DFT-PBEsol predicts that monoclinic InGaS2Se [Cm] (under biaxial strain of +1.5% in the (001) plane) has a minimum optical phonon frequency ω_min at the Γ point (imaginary modes negative) of 28.05 cm⁻¹.
DFT-PBEsol gives tetragonal zinc gallium selenide (ZnGa2Se4) [P-42m] a minimum optical phonon frequency ω_min at the Γ point (imaginary modes negative) of 72.74 cm⁻¹.
DFT-HSE06 gives CsZn4P2As [P4/mmm] a minimum optical phonon frequency ω_min at the Γ point (imaginary modes negative) of 42.58 cm⁻¹.
MACE-MPA-0 (machine-learned potential) predicts that hexagonal MoVP (molybdenum vanadium phosphide) [P-62m] has a minimum optical phonon frequency ω_min at the Γ point (imaginary modes negative) of -54.12 cm⁻¹.
HSE06+D3(BJ) gives HfTiSe2Te2 [P-3m1] (+1% uniaxial strain along [11-20]) a minimum optical phonon frequency ω_min at the Γ point (imaginary modes negative) of 36.15 cm⁻¹.
CHGNet 0.3.0+D3(BJ) (machine-learned potential) predicts that zinc blende boron nitride (shear strain of +1.5% between the [110] and [001] directions) has a minimum optical phonon frequency ω_min at the Γ point (imaginary modes negative) of 743.0 cm⁻¹.
HSE06+D3(BJ) gives C2Cl4S2 [P21/c] a minimum optical phonon frequency ω_min at the Γ point (imaginary modes negative) of 18.23 cm⁻¹.
DFT-PBEsol gives Ga3AlAs3N [Pmm2] a minimum optical phonon frequency ω_min at the Γ point (imaginary modes negative) of 66.67 cm⁻¹.
DFT-r2SCAN predicts that rhombohedral MgCaO2 (magnesium calcium oxide) [R-3m] (lattice fixed to that of MgCdO2) has a minimum optical phonon frequency ω_min at the Γ point (imaginary modes negative) of 222.3 cm⁻¹, an average high-frequency dielectric constant of 3.383, a direction-averaged n(0) of 1.839 and an optical birefringence (extraordinary minus ordinary) of 0.008.
SevenNet-l3i5 (machine-learned potential) predicts that tetragonal ordered Sn0.5Ge0.5InN2 [I-42m] has a minimum optical phonon frequency ω_min at the Γ point (imaginary modes negative) of 81.60 cm⁻¹.
DFT-r2SCAN gives orthorhombic intermetallic VFeRhPt [Pmmm] (uniaxial strain ∥ [001]: -0.5%) (remark: doubtful) a minimum optical phonon frequency ω_min at the Γ point (imaginary modes negative) of 113.8 cm⁻¹.
HSE06+D3 predicts that WSSe [P-6m2] has a minimum optical phonon frequency ω_min at the Γ point (imaginary modes negative) of 21.53 cm⁻¹.
SevenNet-l3i5 (machine-learned potential) predicts that tetragonal Y4NbV3Si4 (yttrium niobium vanadium silicide) [I-42m] (lattice fixed to that of Sc4NbV3Si4) has a minimum optical phonon frequency ω_min at the Γ point (imaginary modes negative) of 95.42 cm⁻¹.
DFT-PBEsol gives trigonal intermetallic Ru2NiAl3 [P-3m1] (under biaxial strain of +1.5% in the (0001) plane) a minimum optical phonon frequency ω_min at the Γ point (imaginary modes negative) of 178.5 cm⁻¹.
SevenNet-0+D3(BJ) (machine-learned potential) gives trigonal ordered Ga0.25In0.75As0.75Sb0.25 [P3m1] a minimum optical phonon frequency ω_min at the Γ point (imaginary modes negative) of 26.55 cm⁻¹.
DFT-PBEsol predicts that rhombohedral In6TeS12 [R-3] has a minimum optical phonon frequency ω_min at the Γ point (imaginary modes negative) of 46.72 cm⁻¹.
PET-MAD-S 1.6 (machine-learned potential) predicts that tetragonal SrPbP (strontium lead phosphide) [P4/nmm] (external pressure of 1.5 GPa) has a minimum optical phonon frequency ω_min at the Γ point (imaginary modes negative) of 28.52 cm⁻¹.
HISS gives rhombohedral Mg2Pb3S3Se2 [R-3m] (under biaxial strain of +2% in the (10-10) plane) a minimum optical phonon frequency ω_min at the Γ point (imaginary modes negative) of 24.22 cm⁻¹.
rev-vdW-DF2 predicts that hexagonal molybdenum ditelluride (under biaxial strain of -1% in the (0001) plane) has a minimum optical phonon frequency ω_min at the Γ point (imaginary modes negative) of 24.70 cm⁻¹, a directionally averaged lattice thermal conductivity κL at 300 K of 16.14 W/(m·K), a phonon thermal conductivity perpendicular to the c-axis at 300 K of 22.90 W/(m·K), a lattice thermal conductivity κL along c at 300 K of 2.602 W/(m·K) and an isotropic average of the lattice thermal conductivity tensor at 300 K in the absence of isotopic disorder of 17.18 W/(m·K). Experiment gives unstrained MoTe2 (P63/mmc) a thermal conductivity of 2.5 W/(m K) (single crystal, along c, 300 K, TDTR) and a thermal conductivity of 19 W/(m K) (single crystal, in the basal plane, 300 K, beam-offset TDTR).
DFT-PBEsol predicts that triclinic SrAuF5 (strontium gold fluoride) [P-1] (remark: doubtful) has a minimum optical phonon frequency ω_min at the Γ point (imaginary modes negative) of 37.44 cm⁻¹.
DFT-r2SCAN gives monoclinic intermetallic Nb2Ta [C2/m] (uniaxial strain ∥ [100]: +1%) a minimum optical phonon frequency ω_min at the Γ point (imaginary modes negative) of 146.1 cm⁻¹.
PET-OMat-S (machine-learned potential) gives orthorhombic Ta4V2Ge5 (tantalum vanadium germanide) [Ibam] a minimum optical phonon frequency ω_min at the Γ point (imaginary modes negative) of 69.27 cm⁻¹.
Stillinger-Weber (force field) predicts that Zn6S5Te [Cm] (+2% uniaxial strain along [010], other dimensions held) has a minimum optical phonon frequency ω_min at the Γ point (imaginary modes negative) of 72.37 cm⁻¹.
DFT-r2SCAN gives tetragonal intermetallic Nb3Pd2 [I4/mmm] (+3% (001) biaxial strain, out-of-plane dimension fixed) a minimum optical phonon frequency ω_min at the Γ point (imaginary modes negative) of 69.47 cm⁻¹.
HISS gives trigonal B3AlP2Sb2 [P3m1] a minimum optical phonon frequency ω_min at the Γ point (imaginary modes negative) of 82.70 cm⁻¹.
DFT-PBEsol gives rhombohedral CsAg2RhF6 (cesium silver rhodium fluoride) [R-3] (uniaxial strain ∥ [11-20]: -0.8%) a minimum optical phonon frequency ω_min at the Γ point (imaginary modes negative) of 41.24 cm⁻¹, an average high-frequency dielectric constant of 3.302 and a direction-averaged n(0) of 1.817.
SevenNet-0+D3(BJ) (machine-learned potential) predicts that Hf2ZrS4Se2 [P-3m1] has a minimum optical phonon frequency ω_min at the Γ point (imaginary modes negative) of 21.83 cm⁻¹.
DFT-PBEsol predicts that hexagonal intermetallic AgInSn [P63mc] has a minimum optical phonon frequency ω_min at the Γ point (imaginary modes negative) of 44.12 cm⁻¹.
DFT-HSE06 gives tetragonal intermetallic Sc3Ga [I4/mmm] a minimum optical phonon frequency ω_min at the Γ point (imaginary modes negative) of 100.4 cm⁻¹.
DFT-HSE06 gives tetragonal ordered Cd0.6Zn0.4Te [I-4m2] a minimum optical phonon frequency ω_min at the Γ point (imaginary modes negative) of 32.76 cm⁻¹.
PET-OMat-S (machine-learned potential) predicts that tetragonal intermetallic HfNb2Pt [P42/mmc] has a minimum optical phonon frequency ω_min at the Γ point (imaginary modes negative) of 81.14 cm⁻¹.
DFT-HSE06 predicts that orthorhombic intermetallic WCo [Pmma] has a minimum optical phonon frequency ω_min at the Γ point (imaginary modes negative) of 58.44 cm⁻¹.